First-principles data

Experiment gives FeN2 (Pnnm) a bulk modulus of 344 GPa (powder X-ray diffraction in a diamond anvil cell). At the r2SCAN level, FeN2 [Pnnm] shows a normalized volume derivative of the magnetic moment, (V/M)(dM/dV) of 2.27 and a modulus of hydrostatic compression of 212 GPa.
According to r2SCAN, OSc3 [P6_322] has a frequency-pressure slope of the highest phonon mode of 7.6 cm-1/GPa, a Grüneisen parameter γ_i of the highest-wavenumber mode of 1.91, a lowest mode gamma of vibrations at 50 cm-1 or higher of 0.67 and a B_0 of 91 GPa.
According to r2SCAN, TiTa2W [P4/mmm] has a normalized volume derivative of the magnetic moment, (V/M)(dM/dV) of 4.80 and a modulus of hydrostatic compression of 195 GPa.
According to PBEsol, MoPt4W [P4/mmm] has a volume of 15 Å3/atom.
According to PET-OMAD-S (machine-learned potential), Ti2TaAl5 [Pmmm] has an isotropic shear modulus μ (Hill approximation) of 76.59 GPa, a Hill-averaged Young's modulus of 188.8 GPa, a polycrystalline Poisson's ratio ν (Hill average) of 0.232, a longitudinal acoustic velocity (polycrystalline average) of 6.355 km/s, a transverse acoustic velocity v_T in polycrystalline form of 3.752 km/s and a Debye temperature Θ_D from the average sound velocity of 494.2 K.
At the r2SCAN level, Ir2MoNb [P4/mmm] shows a resistivity–mean free path product along the worst axis of 7.08 ×10⁻¹⁶ Ω m².
According to r2SCAN, NaLi2SbCl6 [R3] has a V_zz at the Na nucleus of 0.082 ×10²¹ V/m², an EFG asymmetry parameter η at the Na site of 0.00, an unsigned quadrupole coupling constant (QCC) of Na of 0.207 MHz, a highest pure quadrupole resonance frequency of sodium of 0.103 MHz, a V_zz at the Sb nucleus of -4.41 ×10²¹ V/m² and an EFG asymmetry parameter η at the Sb site of 0.00.
At the G0W0@r2SCAN level, CaSiSr [Pnma] (start: r²SCAN) shows a minimum direct gap from r²SCAN-based G₀W₀ of 1.02 eV and an energy of the minimum direct gap above E_g in r²SCAN-based G₀W₀ of 0.02 eV.